Simulation summary

## rock-salt HfC, at 12 GPa
DFT (PBEsol) results
average linear thermal expansion coefficient at room temperature: 4.185 ppm/K
thermodynamic Grüneisen parameter γth at room temperature: 1.465
Cp at room temperature: 36.72 J/(mol K)
third-law entropy at 298.15 K: 36.72 J/(mol K)
lab value: HfC (Fm-3m) at ambient pressure: linear thermal expansion coefficient = 6.3 10⁻⁶/K (ceramic, mean up to the given temperature), heat capacity = 34.4 J/(mol K) (298.15 K), standard entropy = 9.85 cal/(mol K) (298 K)

## Ru-Os-Al compound RuOs3Al4 (Im-3m, No. 229)
DFT (PBEsol) results
average linear thermal expansion coefficient at room temperature: 7.384 ppm/K
thermodynamic Grüneisen parameter γth at room temperature: 1.946
Cp at room temperature: 183.44 J/(mol K)
third-law entropy at 298.15 K: 217.12 J/(mol K)

## rock-salt CsBr (Fm-3m)
DFT (LDA) results
average linear thermal expansion coefficient at room temperature: 27.72 ppm/K
thermodynamic Grüneisen parameter γth at room temperature: 1.467
Cp at room temperature: 51.24 J/(mol K)
third-law entropy at 298.15 K: 112.08 J/(mol K)
lab value: CsBr (CsCl structure, Pm-3m): Grüneisen parameter = 1.956 (300 K); CsBr (Pm-3m): heat capacity = 52.93 J/(mol K) (298 K), standard entropy = 113.05 J/(mol K) (298 K); CsBr (cubic, Pm-3m): linear thermal expansion coefficient = 48 10⁻⁶/K (single crystal)

## CuAgI2 (P-4m2)
DFT (PBEsol) results
average linear thermal expansion coefficient at room temperature: 10.95 ppm/K
thermodynamic Grüneisen parameter γth at room temperature: 0.981
Cp at room temperature: 98.68 J/(mol K)
third-law entropy at 298.15 K: 196.32 J/(mol K)

## sodium chloride NaCl
PET-OMAD-S (machine-learned potential) results
average linear thermal expansion coefficient at room temperature: 36.88 ppm/K
thermodynamic Grüneisen parameter γth at room temperature: 1.542
Cp at room temperature: 50.32 J/(mol K)
third-law entropy at 298.15 K: 72.32 J/(mol K)
lab value: linear thermal expansion coefficient = 41.1 10⁻⁶/K (rocksalt), Grüneisen parameter = 1.63 (298 K, from measured expansion, compressibility, heat capacity), heat capacity = 51.4 J/(mol K) (298 K), standard entropy = 72.38 J/(mol K) (298 K)

## scheelite-type BaMoO4 (I4_1/a, No. 88)
DFT (PBEsol) results
average linear thermal expansion coefficient at room temperature: 12.44 ppm/K
thermodynamic Grüneisen parameter γth at room temperature: 1.194
Cp at room temperature: 118.20 J/(mol K)
third-law entropy at 298.15 K: 151.02 J/(mol K)
lab value: linear thermal expansion coefficient = 8.53 10⁻⁶/K (powder, 298 to 1273 K, high-temperature X-ray diffraction), heat capacity = 118.4 J/(mol K) (298.15 K, low-temperature calorimetry), standard entropy = 152.6 J/(mol K) (298.15 K, authors' earlier low-temperature heat capacity)

## tantalum titanium carbide Ta3TiC4 (Pm-3m, No. 221)
DFT (PBEsol) results
average linear thermal expansion coefficient at room temperature: 5.066 ppm/K
thermodynamic Grüneisen parameter γth at room temperature: 1.786
Cp at room temperature: 145.92 J/(mol K)
third-law entropy at 298.15 K: 143.44 J/(mol K)

## Ir-Pd compound Ir3Pd (Pm-3m, No. 221)
PET-OMAD-S (machine-learned potential) results
average linear thermal expansion coefficient at room temperature: 9.295 ppm/K
thermodynamic Grüneisen parameter γth at room temperature: 3.262
Cp at room temperature: 98.28 J/(mol K)
third-law entropy at 298.15 K: 143.08 J/(mol K)